r2SCAN0 run on trigonal SrCa2F6 in P-3m1 finished: calculated energy gap = 10.37 eV
HSE06 run on BaMn2As2 in I4/mmm finished: calculated energy gap = 1.05 eV; vs measured: band gap 0.86 eV (single crystal, infrared transmission)
PBE run on ZrB in Pnma finished: calculated energy gap = 0.00 eV; vs measured: ZrB (cubic, Fm-3m): band gap 0 eV (a metal, no gap)
r2SCAN run on monoclinic Al5In3P3As2Sb3 in Pm finished: calculated energy gap = 0.51 eV
r2SCAN run on tetragonal Th2Si in I4/mcm finished: calculated energy gap = 0.00 eV
r2SCAN+rVV10 run on monoclinic LaBO2F2 in C2 finished: calculated energy gap = 5.62 eV
r2SCAN+rVV10 run on MnCl3 in Cc finished: calculated energy gap = 0.77 eV
HSE06 run on tetragonal CaCrO2 in P4/mmm finished: calculated energy gap = 2.21 eV
HSE06 run on hexagonal K2O2 (dipotassium peroxide) in P6_3/mmc finished: calculated energy gap = 4.40 eV
HSE06 run on GdIrH6 in F-43m finished: calculated energy gap = 4.34 eV
r2SCAN run on Ca3(BO3)2 in R-3c finished: calculated energy gap = 5.66 eV
r2SCAN run on orthorhombic VCr in Cmmm finished: calculated energy gap = 0.00 eV
HSE06 run on K2ThMo3O12 in C2/c finished: calculated energy gap = 5.04 eV
r2SCAN run on monoclinic KMnO2 in C2/m finished: calculated energy gap = 0.00 eV
r2SCAN run on zinc-blende boron monophosphide, ε_biax = -1.5% in the (111) plane finished: calculated energy gap = 1.28 eV; vs measured: unstrained BP (zinc blende, F-43m): band gap 2.0 eV
HSE06 run on orthorhombic BaCuF4 in Cmc2_1 finished: calculated energy gap = 4.43 eV
PBE run on Ti2NbAlB4 in Pmm2 finished: calculated energy gap = 0.00 eV
DD-r2SCANH with spin-orbit coupling run on orthorhombic PbCuScS3 in Cmcm finished: calculated energy gap = 1.69 eV
r2SCANh run on monoclinic LuO(OH) (lutetium oxide hydroxide) in P2_1/m finished: calculated energy gap = 5.36 eV
optB86b-vdW run on PbSn3O4 in Amm2, sheet, 2 layers finished: calculated energy gap = 1.13 eV
r2SCAN+rVV10 run on tetragonal CsAlCl4 (caesium tetrachloroaluminate) in I4_1/a finished: calculated energy gap = 6.09 eV
HSE06+D3 run on monoclinic PdCl2 (palladous chloride) in C2/m finished: calculated energy gap = 2.34 eV
HSE06 run on hexagonal Ca4LaSb4 in P6_322 finished: calculated energy gap = 0.00 eV
revTPSS run on B3 zinc monoxide finished: calculated energy gap = 0.57 eV; vs measured: band gap 3.27 eV (zinc blende)